Task: estimate the PET-OMat-S (machine-learned potential) result for Ru2Co2PtNi (P4/mmm).
Answer: formation energy 0.20 eV atom⁻¹

Task: estimate the DFT-r2SCAN result for CaGe(BO3)2 (R-3) (temperature: 600 K).
Answer: 3rd-order/2nd-order force ratio in percent for thermal displacements with classical statistics 18, % of heat-carrying phonon scattering from 4ph processes 7 and percentage of lattice thermal conductivity from wave-like tunnelling 8

Task: estimate the r2SCAN+rVV10 result for the Pt_Pd defect in Y2PdAu3Al4 (P-4m2) (1 out of 4).
Answer: electronic density of states near the Fermi level (within about 0.4 eV) 0.437 states/eV per atom

Task: estimate the DFT-HSE06 result for LaY2C3O9F3 (Amm2).
Answer: theoretical E_gap 6.58 eV

Q: What does DFT-r2SCAN give for Ca4Ag2Au (R-3m)?
A: The rigidity modulus is 10.5 GPa, the modulus of elasticity in tension is 28.4 GPa, the Poisson's ratio is 0.36, the mass density is 4.89 g/cm3, the bulk modulus B is 33.5 GPa and the elastic anisotropy index Aᵁ is 0.48.

Task: estimate the r2SCAN+rVV10 result for KTl2YBr6 (R3).
Answer: electric field gradient (EFG) Vzz at potassium nuclei 1.09 ×10²¹ V/m², electric field gradient asymmetry η at the potassium nucleus 0.00, size of the K NMR quadrupolar coupling CQ 1.60 MHz, frequency of the uppermost K NQR line 0.798 MHz, electric field gradient (EFG) Vzz at yttrium nuclei 0.50 ×10²¹ V/m² and electric field gradient asymmetry η at the yttrium nucleus 0.00

Task: estimate the SOGGA result for ZnPbF6 (R-3) (+3% uniaxial strain along [1-100]).
Answer: lowest optical-branch frequency at the BZ center (negative for an imaginary mode) 108.3 cm⁻¹

Task: estimate the DFT-PBEsol result for CuTeBiSe (R3m).
Answer: formation energy 0.00 eV atom⁻¹

Q: What does DFT-r2SCAN give for YNbO2(SeO3)2 (Cmce)?
A: The electron density-of-states effective mass is 8.4 mₑ, the electron effective density of states (Nc) at 300 K is 6.1e+20 cm^-3, the energy separation between the two lowest conduction bands is 0.00 eV, the hole effective mass mp* is 2.1 mₑ, the effective hole mass for density of states calculations is 3.0 mₑ and the effective density of states at the valence band edge at 300 K is 1.3e+20 cm^-3.

Task: estimate the DFT-r2SCAN result for Sc2ZnB6 (Pbam).
Answer: electric field gradient (EFG) Vzz at zinc nuclei 1.83 ×10²¹ V/m², electric field gradient asymmetry η at the zinc nucleus 0.48, size of the Zn NMR quadrupolar coupling CQ 5.40 MHz and frequency of the uppermost Zn NQR line 1.56 MHz

Task: estimate the DFT-r2SCAN result for BaCuP (I4_1md).
Answer: E_above_hull 52 meV/atom, cohesive energy 3.94 eV atom⁻¹ and mass density 5.54 g/cm3

Task: estimate the DFT-r2SCAN result for the Cd_Ag defect in Ta8Ag (I4/mmm) (1 out of 5).
Answer: energy of substitution -0.02 eV

Task: estimate the DFT-r2SCAN result for SrPtZn2Ga (Imm2).
Answer: density of states at the Fermi energy including spin-orbit interaction 0.39 per eV per atom

Task: estimate the PET-OMAD-S+D3(BJ) (machine-learned potential) result for zinc gallium selenide (P-42m) (remark: without LO-TO splitting).
Answer: ω_max(Γ) 272 cm⁻¹
Experimentally, ZnGa2Se4 (alloy, I-42m) has a highest zone-centre phonon of 265.3 cm⁻¹ (Raman).

Q: What does r2SCAN+rVV10 give for a-C95H5 (at.%, ρ = 3.254 g/cm³) (remark: a learned potential made the glass)?
A: The modulus of elasticity in tension is 814.031 GPa, the mean number of nearest neighbours is 3.818, the bond length averaged over all bonds is 1.516 Å, the energy of formation from the elements is 0.591 eV atom⁻¹ and the pressure (−Tr(σ)/3) is 19.890 GPa.

Q: What does DFT-r2SCAN give for La6AuGa (I4/mmm)?
A: The average Bader volume of La is 30.9 Å3, the average Bader volume of Au is 33.3 Å3 and the average Bader volume of Ga is 28.6 Å3.

Task: estimate the DFT-r2SCAN result for Ca2Ir2Sn3 (C2/m).
Answer: Drude plasma energy ħΩ_p 3.87 eV, √⟨v_F²⟩ 6.03 ×10⁵ m/s, ρ0λ product 21.1 ×10⁻¹⁶ Ω m², minimum plasma energy ħω_p 3.32 eV, ħω_p (max) 4.30 eV and ρ0λ along the best axis 18.3 ×10⁻¹⁶ Ω m²

Task: estimate the r2SCAN with HSE06 band edges result for the O_N defect in Y4N2S3 (Pnnm) (defect formation energy minimized over growth conditions) (remark: further charges may be stable).
Answer: formation energy (charge +1, Fermi level at VBM) -1.94 eV and formation energy (charge 0, Fermi level at VBM) 0.13 eV

Q: What does DFT-r2SCAN give for HfFeGa5 (P4/mmm)?
A: The average Bader volume of Hf is 14.6 Å3, the average Bader volume of Fe is 12.9 Å3 and the average Bader volume of Ga is 16.8 Å3.

Task: estimate the DFT-r2SCAN result for ZrPd7Au4 (P-1).
Answer: orbital-resolved DOS at EF for Zr 4d (eV⁻¹ per Zr atom) 0.46, orbital-resolved DOS at EF for Pd 4d (eV⁻¹ per Pd atom) 0.26 and orbital-resolved DOS at EF for Au 5d (eV⁻¹ per Au atom) 0.11

Task: estimate the HSE06+SOC result for Hg0.0625Cd0.8125Mg0.125Se/AlSb on Hg0.125Zn0.875Te(110).
Answer: valence band discontinuity ΔEv (positive if higher in Hg0.0625Cd0.8125Mg0.125Se) -1.242 eV, theoretical band gap Eg of Hg0.0625Cd0.8125Mg0.125Se 1.426 eV and theoretical band gap Eg of AlSb 1.506 eV

Task: estimate the r2SCAN+U result for Sr2MnO4 (I4/mmm).
Answer: elastic tensor component C11 267 GPa, elastic tensor component C12 76.7 GPa, elastic tensor component C13 75.6 GPa, elastic tensor component C33 249 GPa, elastic tensor component C44 72.0 GPa and elastic tensor component C66 101 GPa

Task: estimate the r2SCAN+rVV10 with HSE06 band edges result for Ge(110) [Fd-3m] on CaP(10-10) [P-62m].
Answer: valence band discontinuity ΔEv (positive if higher in Ge) 0.93 eV and conduction band discontinuity ΔEc (positive if higher in Ge) 0.57 eV

Task: estimate the DFT-r2SCAN result for Sr2YPd4Sn3 (P-4m2).
Answer: electronic density of states at the Fermi level N(EF) 0.46 per eV per atom

Task: estimate the r2SCAN+U+rVV10 result for KNaFe2Cl6 (C2/c).
Answer: electric field gradient (EFG) Vzz at potassium nuclei 0.51 ×10²¹ V/m², electric field gradient asymmetry η at the potassium nucleus 0.17, size of the K NMR quadrupolar coupling CQ 0.739 MHz, frequency of the uppermost K NQR line 0.371 MHz, electric field gradient (EFG) Vzz at sodium nuclei 0.23 ×10²¹ V/m² and electric field gradient asymmetry η at the sodium nucleus 0.96

Task: estimate the r2SCAN+rVV10 with HSE06 band edges result for O on As's site in CdAs2 (I4122) (in the growth that favours it most) (remark: further charges may be stable).
Answer: formation energy for EF in the middle of the band gap 1.53 eV

Task: estimate the r2SCAN+rVV10 with HSE06 band edges result for MgGeP2(110) [I-42d] on CdZnTe2(100) [P-4m2] [zincblende (110)].
Answer: valence band discontinuity ΔEv (positive if higher in MgGeP2) -0.272 eV and conduction band discontinuity ΔEc (positive if higher in MgGeP2) 0.284 eV

Q: What does DFT-r2SCAN give for BiCuZrS4 (Imma) (at 300 K)?
A: The 3rd-order/2nd-order force ratio in percent for thermal displacements with classical statistics is 19, the % of heat-carrying phonon scattering from 4ph processes is 11 and the percentage of lattice thermal conductivity from wave-like tunnelling is 10.

Q: What does DFT-PBEsol give for CaAg2Ge2 (I4/mmm) (uniaxial [110] strain of -1%)?
A: The volume per atom is 19.8 Å^3/atom.
In the lab, unstrained CaAg2Ge2 (I4/mmm) shows a volume of 20.49 Å³/atom (diffraction).

Q: What does r2SCAN+U shifted to the HSE06 gap give for Mn3Cr3Ti2O16 (P1)?
A: The RI (long-wavelength limit) is 2.49, the ε_inf is 6.19, the refractive index n (λ = 589 nm) is 2.77, the long-wavelength Δn is 0.262, the birefringence (λ = 589 nm) is 0.478 and the lowest photon energy with direct absorption coefficient α_dir ≥ 1 μm⁻¹ is 2.26 eV.

Q: What does r2SCAN+U+rVV10 give for KNaWCl6 (P-31c)?
A: The effective density of states at the valence band edge at 300 K is 2.1e+20 cm^-3, the spacing between the uppermost valence band and the next one of like spin is 0.00 eV and the depth of the opposite-spin valence-band top below the VBM is 1.23 eV.

Q: What does r2SCAN with HSE06 band edges give for the Cu_i defect in monoclinic tungsten trioxide (P2_1/c) (defect formation energy minimized over growth conditions) (remark: further charges may be stable)?
A: The formation energy for EF in the middle of the band gap is -1.46 eV.